First-principles data

| Compound | Symmetry | Case | Method | Remark | Static dielectric constant | observed |
|---|---|---|---|---|---|---|
| YScCF2 | P3m1 | - | r2SCAN meta-GGA | - | 27.1 | - |
| monoclinic KMgPO4 | P21 | - | r2SCAN meta-GGA | - | 7.1 | - |
| tetragonal SrCuTeF | P4/nmm | - | DFT (PBEsol) | - | 13.6 | - |
| mixed-valence perovskite CsAuBr3 | - | - | r2SCAN and r2SCAN+rVV10 | - | 16.7 | - |
| Yb2O2S | P-3m1 | - | PBEsol+U | - | 14.4 | - |
| PdGeTeO6 | P-31c | - | r2SCAN and HSE06 | - | 9.7 | - |
| trigonal BaCa2MgSi2O8 | P-3 | - | r2SCAN meta-GGA | - | 12.6 | - |
| AgTlSnCl3F3 | P1 | - | DFT (PBEsol) | - | 8.8 | - |
| triclinic Gd2Ge2O7 | P1 | - | r2SCAN and HSE06 | - | 15.2 | - |
| rhombohedral CsNa2LaCl6 | R3 | - | r2SCAN meta-GGA | - | 6.1 | - |
| cubic ThPtSn | F-43m | - | r2SCAN meta-GGA | - | 24.4 | - |
| tetragonal spinel LiZnNbO4 | - | - | r2SCAN0 | - | 15.0 | static permittivity 14.6 (powder, microwave resonance at 8.7 GHz) |
| TlGdS2 | R-3m | - | r2SCAN+rVV10 and HSE06 | - | 21.5 | - |
| hexagonal Y2CN2O2 | P63/mmc | - | r2SCAN meta-GGA | - | 10.9 | - |
| Ca2Mg3CdSb4 | Cm | - | DFT (PBEsol) | doubtful | 18.7 | - |
| cubic ScNiAs | F-43m | - | r2SCAN meta-GGA | - | 19.6 | - |
| rutile NiF2 | - | - | r2SCAN+U and HSE06 | - | 4.9 | - |
| trigonal SrAs2O6 | P-31m | - | r2SCAN meta-GGA | - | 9.6 | - |
| Ga4GeSb2Te | I-42m | - | r2SCAN meta-GGA | - | 16.8 | - |
| triclinic MnIn(BO3)2 | P-1 | - | r2SCAN+U and HSE06 | - | 9.6 | - |
| Pb2TeO5 | C2/c | - | r2SCAN meta-GGA | - | 26.3 | - |
| vacancy-ordered double perovskite Rb2PtCl6 | - | - | DFT (PBEsol) | - | 6.5 | - |
| triclinic ZnGeF4 | P-1 | - | r2SCAN and r2SCAN+rVV10 | - | 11.2 | - |
| rhombohedral NaAsTe2 | R-3m | - | DFT (PBEsol) | doubtful | 57.3 | - |
| monoclinic KRbAl2S4 | Pm | - | DFT (PBEsol) | - | 9.3 | - |
| triclinic NaBrO2·3H2O | P-1 | - | r2SCAN and r2SCAN+rVV10 | - | 4.7 | - |
| trigonal TiMoTe3F | P3m1 | - | r2SCAN+rVV10 and HSE06 | - | 19.5 | - |
| MgCdS2 | I-42d | - | DFT (PBEsol) | - | 7.9 | - |
| monoclinic Ba2ReH7 | Cm | - | DFT (PBEsol) | - | 12.0 | - |
| orthorhombic ScInN2 | Pmmn | - | DFT (PBEsol) | - | 42.1 | - |
| monoclinic Li2Ga2S3Se | C2 | +4.5% shear deformation between [001] and [010] | DFT (PBEsol) | - | 8.1 | - |
| Sr2InNbO6 | P21/c | - | r2SCAN0 | - | 23.6 | Sr2InNbO6 (phase not stated): static permittivity 26 (ceramic, microwave frequency) |